LDA gives hexagonal Zr3CuPtNiAl3 in P-6 (remark: doubtful: the average over energy may be far from the value at the Fermi level itself, and can even change the other way) a mean density of states in a window of roughly ±0.2 eV centred on EF of 0.540 states/eV per atom.
r2SCAN+rVV10 predicts that Im-3m V(110) on C2/m As2Te3(001) has a minimum atom–atom distance between film and substrate of 2.49 angstrom and an interface dipole Δ of 1.05 eV.
r2SCAN predicts that trigonal Cu2ScInO4 in P-3m1 has a volume per atom of 13.2 A^3/atom.
r2SCAN+rVV10 predicts that orthorhombic PbSnSeTe in Amm2 (-1% (010) biaxial strain) has a lattice parameter along the a axis of 4.432 angstrom, a cell parameter along the b axis of 4.431 angstrom, a lattice parameter c of 12.08 angstrom, a crystal density of 7.453 g/cm3, a mean nearest-neighbour (NN) spacing of 2.857 angstrom and a minimum first-shell distance around Se of 2.666 angstrom.
r2SCAN predicts that hexagonal RuV3S6 in P6_322 has an avg. Bader vol. (Ru) of 13.7 Å3, an avg. Bader vol. (V) of 9.2 Å3 and an avg. Bader vol. (S) of 19.5 Å3.
r2SCAN gives tetragonal SrNi4SbAs2 in P4/mmm an EFG Vzz (Sr) of -2.11 ×10²¹ V/m², an asymmetry parameter η of the Sr EFG tensor of 0.00, a magnitude of CQ(Sr) of 15.6 MHz, a highest NQR transition frequency for Sr of 2.59 MHz, an EFG Vzz (Ni) of -1.50 ×10²¹ V/m² and an asymmetry parameter η of the Ni EFG tensor of 0.86.
PBEsol predicts that Rb2CdZnF6 in Fm-3m has a mean high-frequency relative permittivity of 2.536, a directionally averaged long-wavelength refractive index of 1.592 and a signed birefringence (nε − nω) of 0.000.
r2SCAN+rVV10 gives a-Nb2O5-GeO2-Ga2O3 (molar ratio 48.8:40:11.2) (remark: a learned potential made the glass) a mass per unit volume of 4.151 g/cm3, a tensile modulus of 65.096 GPa, an average coordination number of the cations of 5.065, a bond length averaged over all bonds of 1.902 angstrom and an E_form of -2.474 eV per atom.
LDA+SOC predicts that B2 ScZn in Pm-3m (remark: doubtful) has a mean Fermi velocity ⟨vF⟩ of 3.129 10⁵ m/s.
r2SCAN+rVV10 predicts that hexagonal Ba2AgAuBi2 in P-6m2 has an avg. Bader vol. (Ba) of 28.6 Å3, an avg. Bader vol. (Ag) of 27.5 Å3, an avg. Bader vol. (Au) of 31.6 Å3 and an avg. Bader vol. (Bi) of 39.2 Å3.
r2SCAN gives monoclinic Mg2Ag3Ga2 in C2/m a mean Bader charge on magnesium atoms of 1.54 e, a mean Bader charge on silver atoms of -0.45 e and a mean Bader charge on gallium atoms of -0.87 e.
r2SCAN predicts that tetragonal SrPdAl in P4/nmm has a plasma frequency of 5.13 eV, a √⟨v_F²⟩ of 6.32 ×10⁵ m/s, a figure of merit ρ0λ of 12.8 ×10⁻¹⁶ Ω m², a min. plasma freq. of 2.59 eV, a largest intraband plasma frequency of 6.01 eV and a ρ × λ (best axis) of 9.58 ×10⁻¹⁶ Ω m².
r2SCAN predicts that tetragonal BiGaO3 in P4mm has a basal-plane hole effective mass of 0.55 m_0 and a hole mass parallel to the c-axis of 4.3 m_0.
r2SCAN predicts that tetragonal CaPd4Ag2 in I4/mmm has an imaginary dielectric function ε2 (interband only) at 0.5 eV of 52, an imaginary dielectric function ε2 (interband only) at 0.75 eV of 45, an imaginary dielectric function ε2 (interband only) at 1 eV of 31, an imaginary dielectric function ε2 (interband only) at 1.25 eV of 20, an imaginary dielectric function ε2 (interband only) at 1.5 eV of 15 and an imaginary dielectric function ε2 (interband only) at 2 eV of 14.
HSE06 predicts that tetragonal dichromium carbide (Cr2C) in I4/mcm has a mean density of states in a window of roughly ±0.4 eV centred on EF of 0.518 states/eV per atom.
BEEF-vdW predicts that rhombohedral CdSnBr6 in R-3 has a B0 of 19 GPa.
r2SCAN+rVV10 predicts that rhombohedral Ba3LaInSe6 in R-3c (absolute temperature 300 K) has an intragranular κ_lat along the a axis (grain size 100 nm) of 0.89 W/mK, a lattice thermal conductivity κL of an individual 100 nm crystallite along the b axis of 0.89 W/mK and a lattice thermal conductivity along the c axis within a single 100 nm grain of 1.3 W/mK.
r2SCAN gives monoclinic GaAlSe3 in Cc a transverse sound velocity vt of the polycrystalline aggregate of 2.288 km/s and a θD from the mean sound velocity of 256.5 K.
PBEsol+U gives CaLa2VO6 in R-3 a magnetic moment per atom of 0.10 Bohr magnetons per atom.
r2SCAN predicts that Sr3Ga2Ge2 in Immm has a (ρλ)_max (worst transport axis) of 285 ×10⁻¹⁶ Ω m².
HSE06 + spin-orbit coupling predicts that conduction electrons in monoclinic CsAg(NO3)2 in C2/m has an absolute Seebeck coefficient S(T = 300 K) at doping level N = 1e+18 cm⁻³ of -698 μV K⁻¹, an absolute Seebeck coefficient S(T = 300 K) at doping level N = 1e+19 cm⁻³ of -500 μV K⁻¹, an absolute Seebeck coefficient S(T = 300 K) at doping level N = 1e+20 cm⁻³ of -302 μV K⁻¹ and an absolute Seebeck coefficient S(T = 300 K) at doping level N = 1e+21 cm⁻³ of -112 μV K⁻¹.
r2SCAN+U gives monoclinic iron(II) niobate (FeNb2O6) in P2_1/c a magnetic moment per atom of 0.00 Bohr magnetons per atom.
SOGGA gives Mg2Si in Pnma (at 8 GPa) a theoretical band gap of 0.00 eV. Measurements on Mg2Si (Fm-3m) at ambient pressure find a band gap of 0.77 eV (extrapolated to 0 K).
r2SCAN gives La4CuAg in P4/mmm a magnetic moment per atom of 0.42 Bohr magnetons per atom.